Simulation summary

| Formula | Space group | System | Theory | Remark | Result | lab value |
|---|---|---|---|---|---|---|
| Os$_{2}$NBr$_{8}$ | P$\bar{1}$, No. 2 | - | r2SCAN+rVV10 shifted to the HSE06 gap | - | RI at 589 nm (vibration direction 33° from a) 1.33; refractive index for 589 nm light polarised at an angle of 43° to the b-axis 1.91; refractive index for 589 nm light polarised at an angle of 47° to the b-axis 2.51 | - |
| Cd$_{5}$TeS$_{4}$ | I$\bar{4}$, No. 82 | - | DFT-HSE06 | - | net spin moment 0.00 μ_B/atom | - |
| Ce$_{7}$Ni$_{3}$ | P6$_{3}$mc, No. 186 | - | revPBE+D3 | it relaxed far from the starting structure | elastic stiffness constant C$_{33}$ 95.3 GPa; elastic stiffness constant C$_{44}$ 17.4 GPa; elastic stiffness constant C$_{66}$ 14.6 GPa | - |
| KNiCl3 | P63/mmc | - | r2SCAN+U shifted to the HSE06 gap | - | long-wavelength limit of the optical refractive index n$_{∞}$ 1.74; high-frequency relative permittivity 3.02; n(589 nm) 1.77; optical anisotropy Δn in the long-wavelength limit 0.033; Δn(589 nm) 0.037; constringence 35 | - |
| Si(CN)F3 | R3m | - | r2SCAN+D4 | - | bulk elastic modulus 23 GPa | - |
| Sc$_{2}$Rh$_{5}$GeB$_{2}$ | P4/mbm, No. 127 | - | DFT-r2SCAN | - | mean Bader basin volume V$_{Bader}$ of Sc 9.7 Å³; mean Bader basin volume V$_{Bader}$ of Rh 16.5 Å³; mean Bader basin volume V$_{Bader}$ of Ge 13.9 Å³; mean Bader basin volume V$_{Bader}$ of B 7.7 Å³ | - |
| KLiPbCl$_{4}$ | P2$_{1}$/m, No. 11 | - | r2SCAN+rVV10 | - | E$_{hull}$ 44 meV/atom; E$_{coh}$ 3.41 eV atom⁻¹; theoretical density 3.62 g cm⁻³; ΔH$_{f}$ (incl. SOC) -1.810 eV atom⁻¹ | - |
| Na$_{3}$Ba$_{2}$CaP$_{2}$As | Amm2, No. 38 | - | DFT-r2SCAN | - | lowest Γ-point phonon frequency excluding acoustic modes (imaginary reported as negative) 68.69 1/cm; average ε$_{∞}$ 7.457; n$_{avg}$ (long-wavelength limit, mean over directions) 2.731 | - |
| melt-quenched amorphous In$_{2}$O$_{3}$–Ga$_{2}$O$_{3}$–SnO$_{2}$ (41.4 mol% In$_{2}$O$_{3}$, 31 mol% Ga$_{2}$O$_{3}$, 27.6 mol% SnO$_{2}$) | - | - | r2SCAN+rVV10 | a learned potential made the glass | electronic dielectric constant 4.13; ε$_{static}$ 14.5 | - |
| SmBiO$_{3}$ | C2/m, No. 12 | - | DFT-r2SCAN | - | effective mass of holes at an angle of 13° to [10$\bar{1}$] 0.98 m_0; m$_{h}$* along b 2.0 m_0; effective mass of holes at an angle of 27° to [101] 7.0 m_0 | - |
| Mg$_{2}$CuAu$_{4}$ | I4/mmm, No. 139 | - | DFT-r2SCAN | - | absorption cross section per particle volume (C$_{abs}$/V) for a small sphere immersed in water, 400 to 700 nm 22 μm²/μm³; absorption cross section per particle volume (C$_{abs}$/V) for a small sphere immersed in water, 700 to 1350 nm 2.8 μm²/μm³ | - |
| cubic strontium fluoride | - | calculated at 300 K | DFT-r2SCAN | - | cubic anharmonicity of the forces at classical thermal amplitudes as a percentage of the harmonic term 21; four-phonon scattering as a percentage of all scattering of heat-carrying phonons 9; percentage contribution of tunneling to thermal conductivity 2 | - |
| Ba3InSe4Br | I4/mcm | In vacancy | r2SCAN+rVV10 with HSE06 band edges | - | transition level (+3/+1) above E$_{v}$ 0.53 eV; transition level (+3/+1) below E$_{c}$ 2.62 eV; transition level (+1/-1) above E$_{v}$ 1.20 eV; transition level (+1/-1) below E$_{c}$ 1.95 eV; transition level (-1/-3) above E$_{v}$ 1.55 eV; transition level (-1/-3) below E$_{c}$ 1.60 eV | - |
| SrPt$_{2}$Sn$_{2}$ | C2/m, No. 12 | - | DFT-r2SCAN | - | volume per atom 24.0 Å3/atom | - |
| post-perovskite magnesium metagermanate | Cmcm, No. 63 | - | DFT-r2SCAN | - | static k value 20.5 | MgGeO3 (Pbca): static permittivity = 6.8 (polycrystal, microwave dielectric measurement) |
| Ti$_{2}$VSi$_{3}$ | Amm2, No. 38 | - | DFT (LDA) | - | average DOS within approximately ±0.2 eV of the Fermi level 0.640 states/eV per atom | - |
| Cs$_{4}$GeSiS$_{6}$ | Cm, No. 8 | - | r2SCAN+rVV10 | - | effective electron mass at 21° to the [101] direction 1.3 m_0; m$_{e}$* along b 2.6 m_0; [10$\bar{1}$]-direction electron mass 8.2 m_0 | - |
| La$_{3}$CoGa | C2/m, No. 12 | - | DFT-r2SCAN | - | volume per atom 27.0 Å3/atom | - |
| cubic ruthenium tetroxide | - | Mn interstitial defect | r2SCAN+rVV10, against HSE06's band edges | - | donor ionization energy 0.40 eV; depth of the deepest CTL from the closest band edge 1.35 eV | - |
| amorphous Sn36In35Zr17Zn12 oxide | - | - | r2SCAN+rVV10 | a learned potential made the glass | specific heat capacity in the harmonic approximation at 500 K 0.456 J/(g K); specific heat capacity in the harmonic approximation at 600 K 0.470 J/(g K) | - |
| MgZrWO6 | P42nm | - | r2SCAN shifted to the HSE06 gap | - | photon energy hν at the 1 per micron onset of direct absorption 4.37 eV; theoretical blueshift of the absorption onset from the bandgap 0.50 eV; photon energy hν at the 10 per micron onset of direct absorption 4.44 eV; linear absorption coefficient (direct transitions, 589 nm) 0.00 per μm; ideal PCE at 0.5 μm absorber thickness (direct transitions only) 0.0 % | - |
| Ba$_{2}$WO$_{3}$F$_{4}$ | Cc, No. 9 | O-on-F antisite, 4a position (0.19, 0.08, 0.89), optimal growth conditions for forming this defect | r2SCAN with HSE06 band edges | - | E$_{form}$ at the VBM (q = 0) 1.99 eV; E$_{form}$ at the VBM (q = -1) 4.07 eV | - |
| Cs$_{2}$LiCu$_{2}$Br$_{6}$ | C2/m, No. 12 | - | DFT-HSE06 | - | theoretical band gap in one spin channel 4.29 eV | - |
| orthorhombic nickel germanide | - | - | DFT-r2SCAN | - | bulk elastic modulus 149 GPa | - |